Simulation summary

formula & space group & case & functional & remark & result & measured \\
\hline
calcium magnesium nitride & P-3m1, No. 164 & evaluated at temperature T = 300 K & r2SCAN meta-GGA & - & lattice contribution to the thermal conductivity along a within one grain of size 100 nm 11 W/mK; grain-interior phonon thermal conductivity parallel to b at 100 nm grain size 11 W/mK; intragranular κ$_{lat}$ along the c axis (grain size 100 nm) 9.3 W/mK & - \\
PbCH$_5$SBr$_3$ & Pm, No. 6 & - & r2SCAN meta-GGA & - & Pb 6s orbital occupancy per atom 2.0; occupied Pb 6s band centre relative to the VBM -7.13 eV; Pb 6p orbital occupancy per atom 1.4; C 2p orbital occupancy per atom 3.3; H 1s orbital occupancy per atom 0.6; occupied H 1s band centre relative to the VBM -6.31 eV & - \\
potassium octafluorotantalate(V) & P6$_3$mc, No. 186 & Ta 4f core level, reference: tantalum, in space group 229 & r2SCAN meta-GGA & - & binding energy relative to the valence band maximum 26.28 eV; initial-state shift 1.59 eV & - \\
Li8Hg3 & R-3m & - & r2SCAN meta-GGA & - & real part ε$_1$ of the complex permittivity for 633 nm light -16; dielectric loss factor ε″ at 633 nm wavelength 3.4 & - \\
Ga$_2$Mg$_2$Te$_5$ & P-3m1, No. 164 & - & r2SCAN+rVV10 & - & principal EFG component V$_{zz}$ at the Mg site 0.084 ×10²¹ V/m²; η$_Q$(Mg) 0.00; abs(C$_Q$) for Mg 0.406 MHz; highest zero-field quadrupole resonance frequency of the Mg nuclei 0.122 MHz; principal EFG component V$_{zz}$ at the Ga site -5.19 ×10²¹ V/m²; η$_Q$(Ga) 0.00 & - \\
tetragonal AlInAs$_2$(112) [zincblende (110)]/B3 BeTe(110) interface & - & - & r2SCAN+rVV10 & not checked against measurements & valence band offset ΔE$_v$ (positive if lower in BeTe) 0.08 eV; conduction band offset ΔE$_c$ (positive if lower in BeTe) -0.82 eV & - \\
scandium sesquisulfide & Fddd, No. 70 & ε$_{biax}$ = +2.4% in the (001) plane & DD-PBE0 & - & theoretical bandgap energy 2.0 eV & unstrained Sc2S3 (Fddd): band gap = 2.53 eV (powder, diffuse reflection spectroscopy) \\
Sn$_2$ZnAuBa$_2$ & P-6m2, No. 187 & - & r2SCAN meta-GGA & - & average Ba Bader charge 1.31 e; average Au Bader charge -1.04 e; average Zn Bader charge -0.23 e; average Sn Bader charge -0.68 e & - \\
SnTeSe$_4$ & P2/m, No. 10 & evaluated at temperature T = 300 K & r2SCAN+rVV10 & - & percentage ratio of third-order to harmonic forces under classical thermal sampling 17; four-phonon share of heat-carrying phonon scattering in per cent 7; percentage of κ$_{lat}$ carried by phonon coherences 4 & - \\
Na3WO3F3 & R3 & - & r2SCAN meta-GGA & - & m$_e$* (∥ ab) 2.4 m0; m$_e$* along c 6.9 m0 & - \\
1T-HfS2 & P-3m1 & holes & PBEsol on HSE06 bands+SOC & The mobility isn't shown to be converged with the carriers' mesh of wavevectors; The power factor isn't converged with the carriers' mesh of wavevectors & μ$_{drift}$ (300 K) 20 cm2/V·s; weighted mobility (T = 300 K) 93 cm2/V·s; diffusivity at 300 K 0.52 cm²/s; τ$_m$(300 K) 9.3 fs; conductivity effective mass at 300 K 0.82 m0; total DOS mass m$_d$* at T = 300 K 2.8 m0 & - \\
HoPO4 & I41/amd & holes & r2SCAN+SOC & - & S at carrier concentration 1e+18 cm⁻³ and T = 300 K 673 μV K⁻¹; S at carrier concentration 1e+19 cm⁻³ and T = 300 K 476 μV K⁻¹; S at carrier concentration 1e+20 cm⁻³ and T = 300 K 282 μV K⁻¹; S at carrier concentration 1e+21 cm⁻³ and T = 300 K 133 μV K⁻¹ & - \\
amorphous As40Te42Se18 & - & - & r2SCAN+rVV10 & a learned potential made the glass; this method failed its lab check; its conductivities tend to be low & κ$_{AF}$ at 600 K 0.125 W/mK & - \\
FeCr$_7$ & R-3m, No. 166 & Cu$_\text{Fe}$, 1/4 substitution & GGA-PBEsol & - & cell parameter a 7.950 angstrom; unit-cell parameter c 9.734 angstrom; average distance from the impurity site to the 8 nearest atoms 2.484 angstrom; volume change per atom 0.304 % & - \\
(010) GaLiNa$_2$As$_2$ surface & Cmce, No. 64 & Na-terminated, with As beneath & r2SCAN meta-GGA & - & theoretical surface band gap 1.33 eV & - \\
Y3VO7 & C2221 & (001) surface, ending in O over O and YV, from the bulk band edges & r2SCAN meta-GGA & - & VBM depth below vacuum 6.4 eV & - \\
Rh$_2$Nb$_2$Ta$_7$ & P-1, No. 2 & - & r2SCAN meta-GGA & - & plasma frequency ω$_p$ 3.47 eV; r.m.s. Fermi speed 3.23 ×10⁵ m/s; interconnect figure of merit ρλ 14.4 ×10⁻¹⁶ Ω m²; ω$_p$,min 3.30 eV; maximum plasma energy ħω_p 3.60 eV; ρλ along the most favorable axis 13.5 ×10⁻¹⁶ Ω m² & - \\
Ni$_2$Mg$_3$Si$_4$ & C2/m, No. 12 & - & r2SCAN meta-GGA & - & modulus of elasticity in shear 35.2 GPa; elastic modulus 94.2 GPa; lateral contraction ratio ν 0.34; crystal density 3.62 g/cm3; bulk modulus of elasticity 94.9 GPa; universal anisotropy index (5G_V/G$_R$ + K$_V$/K$_R$ − 6) 0.58 & - \\
RuTa$_2$ & P4/mmm, No. 123 & - & SevenNet-l3i5 (machine-learned potential) & - & frequency of the lowest Γ-point optical mode (negative values denote imaginary frequencies) 29.23 cm⁻¹ & - \\
GaTi$_3$C$_2$ MAX phase & - & evaluated at temperature T = 600 K & r2SCAN meta-GGA & - & percentage ratio of third-order to harmonic forces under classical thermal sampling 17; four-phonon share of heat-carrying phonon scattering in per cent 7; percentage of κ$_{lat}$ carried by phonon coherences 2 & - \\
LaMgON & Pca21 & - & r2SCAN meta-GGA & - & ε(0) 21 & - \\
Ag1 Bi1 Ca1 F6 & P4$_2$nm & - & r2SCAN shifted to the HSE06 gap+SOC & - & static index of refraction (electronic only) 1.60; clamped-ion dielectric permittivity ε(∞) 2.57; real part of the complex refractive index at 589 nm 1.63; zero-frequency electronic birefringence Δn(0) 0.039; Δn(589 nm) 0.041; Abbe no. 36 & - \\
BeAl2SiN4 & I-42m & - & r2SCAN meta-GGA & - & average on-site harmonic force constant for beryllium 169 N/m; average on-site harmonic force constant for aluminum 390 N/m; average on-site harmonic force constant for silicon 549 N/m; average on-site harmonic force constant for nitrogen 380 N/m & - \\
La$_3$Te$_5$ & P6$_3$/mcm, No. 193 & - & r2SCAN+rVV10 & - & average Bader volume of La 22.8 Å^3; average Bader volume of Te 38.6 Å^3 & - \\